- xieite (ferrous chromite): r²SCAN+rVV10 largest local magnetic moment (spin contribution) 3.504 μB
- rhombohedral Ni<sub>2</sub>Ag<sub>3</sub> (R-3m): DFT-LDA (remark: doubtful) largest local magnetic moment (spin contribution) 0.212 μB
- trigonal Mo<sub>2</sub>VSe<sub>2</sub>Te<sub>4</sub> (P3m1), -1% (0001) biaxial strain: vdW-DF2 largest local magnetic moment (spin contribution) 1.143 μB, ΔE vs. the undeformed cell 2.055 meV per atom, average in-plane stress (tensile positive) -1.180 GPa
- kagome-staircase nickel orthovanadate: TM largest local magnetic moment (spin contribution) 1.582 μB; vs experimental value: ordered moment 2.4 μB (single crystal, for Ni, 0.1 K, single-crystal neutron diffraction)
- tetragonal CoAu<sub>7</sub>Si<sub>2</sub> (I4/mmm): DFT (PBEsol) largest local magnetic moment (spin contribution) 1.842 μB
- orthorhombic V<sub>2</sub>HfWS<sub>8</sub> (Pmm2), with the lattice vectors of V<sub>2</sub>TiWS<sub>8</sub>: HISS largest local magnetic moment (spin contribution) 1.224 μB
- rhombohedral ZnBi<sub>2</sub>MnO<sub>6</sub> (R3): GAM largest local magnetic moment (spin contribution) 2.982 μB
- tetragonal Fr<sub>2</sub>CuCl<sub>5</sub> (P4/mmm): N12-SX largest local magnetic moment (spin contribution) 0.480 μB
- tetragonal MnZn<sub>2</sub>CoSe<sub>4</sub> (P-42m), uniaxially strained by +1.5% along [001], zero transverse strain: DFT (r2SCAN) largest local magnetic moment (spin contribution) 4.295 μB, ΔE vs. the undeformed cell 0.909 meV per atom, longitudinal stress in uniaxial tension (+) or compression (−) 0.831 GPa
- trigonal BaFeSbO<sub>6</sub> (P312), ferromagnetic: DFT (PBEsol) largest local magnetic moment (spin contribution) 2.264 μB
- Na2CrOCl5 (Cm): DFT (PBEsol) largest local magnetic moment (spin contribution) 0.830 μB
- hexagonal Cd<sub>2</sub>MnS<sub>3</sub> (P6<sub>3</sub>mc): DFT (PBEsol) (remark: not the ground state) largest local magnetic moment (spin contribution) 4.244 μB
- hexagonal manganese(II) carbodiimide (MnCN<sub>2</sub>) (P-6m2): optPBE-vdW largest local magnetic moment (spin contribution) 4.348 μB
- TaCoGe (Pnma): DFT (PBE) largest local magnetic moment (spin contribution) 0.000 μB
- AmOCl (P4/nmm), +0.75% uniaxial strain along [110]: hybrid DFT (HSE06) largest local magnetic moment (spin contribution) 5.429 μB
- stannite-type CuMn2InSe4 (I-42m), -1.5% biaxial strain in the (001) plane: r²SCAN+rVV10 largest local magnetic moment (spin contribution) 4.318 μB, ΔE vs. the undeformed cell 1.808 meV per atom, average in-plane stress (tensile positive) -0.801 GPa
- scheelite-type lutetium vanadate, La<sub>V</sub>, dopant: La, 12.5%: AM05+U (remark: doubtful: the cell's symmetry or starting geometry may have kept it from a lower structure) largest local magnetic moment (spin contribution) 0.266 μB
- triclinic Fe<sub>3</sub>As<sub>2</sub>O<sub>8</sub> (P-1): SCAN+rVV10 largest local magnetic moment (spin contribution) 3.661 μB
- trigonal Rb<sub>2</sub>CuNiCl<sub>6</sub> (P-3m1), -1% (0001) biaxial strain: hybrid DFT (HSE06) largest local magnetic moment (spin contribution) 1.645 μB
- rhombohedral NiSnF<sub>6</sub> (R-3), at 10 GPa: WC+U largest local magnetic moment (spin contribution) 1.815 μB
- tetragonal BaMn<sub>2</sub>Bi<sub>2</sub> (I4/mmm), at 0.5 GPa: DFT (r2SCAN) largest local magnetic moment (spin contribution) 4.367 μB; vs experimental value: BaMn2Bi2 (I4/mmm): ordered moment 3.83 μB (for Mn, at 4 K, by neutron diffraction, on a single crystal)
- triclinic C<sub>10</sub>H<sub>22</sub>MnN<sub>4</sub>O<sub>16</sub>P<sub>4</sub> (P-1): r²SCAN+rVV10+SOC largest local magnetic moment (spin contribution) 4.583 μB, maximum absolute site-resolved orbital moment m<sub>orb</sub> 0.001 μB
- trigonal SrMoF<sub>6</sub> (P312): DFT-LDA largest local magnetic moment (spin contribution) 1.583 μB
- triclinic Sc<sub>2</sub>ZnVO<sub>6</sub> (P1): DFT (PBEsol) largest local magnetic moment (spin contribution) 0.756 μB